crystal, symmetry, case, experimental value, theory, remark, atomic volume [Å^3/atom]
CoPtNi2N, No. 123, -, -, MACE-MPA-0 (machine-learned potential), not the ground state, 10.9
Sn3SiO5, No. 5, -, -, r2SCAN+rVV10, -, 15.7
Mn2W, No. 12, -, -, PET-OMat-S (machine-learned potential), -, 13.0
CaCdW2O8, C2/m, -, -, PBE0, -, 16.6
CsMg4Sb3, No. 123, under 2 GPa, -, HISS+SOC, -, 29.9
Cu2AsTe4, No. 111, -, -, r2SCAN+rVV10, -, 27.6
Ag2ZnSiS2Se2, No. 42, -, -, r2SCAN, -, 22.4
BaSrAu2, No. 123, -, -, r2SCAN, -, 29.6
In6AlAs6Sb, No. 160, under 4 GPa, -, GAM, -, 28.5
Ca2Ag5Al5, No. 47, -, -, r2SCAN, -, 19.4
Cu3W2O9, Pnma, -, -, r2SCAN+U, -, 14.0
MoNb2Al9, No. 69, -, -, r2SCAN+SOC, -, 15.5
Rb2Cu6SnGe, No. 160, -, -, r2SCAN, -, 21.8
Ti2MnCo, Fm-3m, -, -, r2SCAN, -, 12.9
ScZr2SiP2S12Cl, No. 2, -, -, r2SCAN+rVV10, -, 22.9
L12 Ni3Sn, -, -, volume = 13.03 Å³/atom (diffraction), mBEEF, -, 12.4
BiCrO4, No. 13, -, -, r2SCAN+U+rVV10, -, 14.4
Hg2Cd3S2Te3, No. 44, -, -, PBEsol+U, -, 30.4
Sr4NiPtCu2P4, No. 44, "biaxial ε∥ = +1%, (001) plane", -, MACE-MPA-0 (machine-learned potential), -, 21.4
Al2GeSe, I-42d, -, -, HSE06, -, 23.7
Cu2ZnSnS3Se, No. 1, uniaxial strain ε = +1% along [010], -, PET-OMAD-S+D3(BJ) (machine-learned potential), -, 19.5
Sr3Te4O11, P-1, -, Sr3Te4O11 (P1): volume = 16.54 Å³/atom (diffraction), r2SCAN, -, 16.8
Tl3GaTe4, I-42m, -, -, r2SCAN+rVV10, -, 32.1
IrIn2, No. 140, -, -, PET-OMat-S (machine-learned potential), -, 20.9
Hf2ZrRu9C3, P-3m1, -, -, SevenNet-l3i5 (machine-learned potential), -, 13.7
C6H4Cl3NO2S, No. 14, -, "volume = 14.51 Å³/atom (299 K, diffraction)", r2SCAN+rVV10, -, 13.4
Ca3Ni2O6, I4/mmm, -, -, r2SCAN+U, -, 11.8
Na2MgZrSe4, P2/m, -, -, r2SCAN, -, 23.1
Ta2NbPt, No. 225, -, -, rMS-RPBEl, -, 16.9
Mn4PSb2As, No. 6, -, -, r2SCAN, doubtful: it relaxed to a cell whose proportions differ from the given one's by over 8%, 19.2
Ti8Fe6IrPt, No. 139, "biaxial ε∥ = -1%, (110) plane", -, HSE06, -, 13.1
MoRhPd2, No. 99, -, -, r2SCAN, -, 14.7